Calculated properties

According to r²SCAN, Co3CuZr8 (C222, #21) (+0.5% biaxial strain in the (010) plane) has a lattice constant a of 5.428 Å, a lattice constant b of 9.037 Å, a lattice constant c of 9.035 Å, a density of 7.270 g/cm³, a mean distance to the nearest neighbour of 2.701 Å and a shortest distance from Zr to its first shell of neighbours of 2.670 Å.
According to r2SCAN and HSE06, CrBe2 (P63/mmc) has an electronic permittivity of 20.6, an ionic permittivity of 1.60, a refractive index of 4.54, a birefringence of 0.236, a reflectance below the gap of 0.408 and an electronic polarisability of 5.89 Å³ per formula unit.
According to r2SCAN+rVV10 shifted to the HSE06 gap, BaBi2S4 (Cmcm, #63) has a refractive index at long wavelengths of 3.16, an electronic permittivity of 9.99, a refractive index at 589 nm of 3.76, a birefringence at long wavelengths of 0.234, a birefringence at 589 nm of 0.640 and an onset of direct absorption at 1 per μm of 1.69 eV.
According to r2SCAN+rVV10, AlSbSr2Te5 (Cmc21, #36) has a mean electron mass of 0.43 electron masses.
At the r²SCAN level, Ga5PdSc6 (Cmmm, #65) shows a calculated band gap of 0.00 eV.
According to LDA, HfSSe (P63mc, #186) has a calculated smallest direct gap of 1.357 eV.
According to r2SCAN+rVV10 shifted to the HSE06 gap, C8H5Mn2NO8 (P-1, #2) has a refractive index at long wavelengths of 1.78, an electronic permittivity of 3.16, a refractive index at 589 nm of 1.84, a birefringence at long wavelengths of 0.279, a birefringence at 589 nm of 0.324 and an onset of direct absorption at 1 per μm of 2.29 eV.
According to PBEsol, InS (Pnnm, #58) (-3% biaxial strain in the (010) plane) (remark: doubtful: it relaxed to a cell whose proportions differ from the given one's by over 8%; without LO-TO splitting) has a top optical phonon of 309 cm⁻¹. When unstrained InS (Pnnm) is measured, the highest zone-centre phonon is 317.6 cm⁻¹ (single crystal, 300 K, Raman scattering).
According to HSE06, CeCl8Cu3 (C2/m, #12) has a calculated gap of one spin of 5.51 eV.
According to r2SCAN+rVV10, BiIrCl6 (C2) has a field gradient Vzz (Bi) of 17.8 ×10²¹ V/m², a field gradient's asymmetry (Bi) of 0.20, a quadrupole coupling size (Bi) of 182 MHz and a highest NQR line (Bi) of 30.2 MHz.
According to AM05, BaO9Si4 (C2, #5) has a mean electron mass of 0.64 electron masses.
According to r²SCAN, SbSc2Se (R-3m, #166) has a volume of 22.8 Å³ per atom.
At the HSE06 level, substitutional P on the Si site (PSi) in melt-quenched amorphous Hf–Si–N–O (18.2 at.% Hf, 18.2 at.% Si, 18.2 at.% N and 45.5 at.% O) (mean over sites) (remark: this method missed its lab check in oxides; a learned potential made the glass; only 1 of 6 sites gave a value) shows a vertical level above valence band (charge 0 to +1) of 1.60 eV and a vertical level below conduction band (charge 0 to +1) of 2.71 eV.
According to r²SCAN, Ba24Mo7O48Ti (P1, #1) (remark: the magnetic order is undecided) has a largest atomic moment of 0.73 μB, a magnetisation of 0.02 T and a lead of parallel spins over the best other order of 0.0 meV per magnetic atom.
At the r²SCAN level, a (021)-oriented Au3Hf surface (Pmmn, #59) (terminated by Au3Hf over Au3Hf) shows a work function of 4.63 eV.
According to r²SCAN, Cu2GeMgSe4 (I-42m, #121) has a volume of 22.6 Å³ per atom.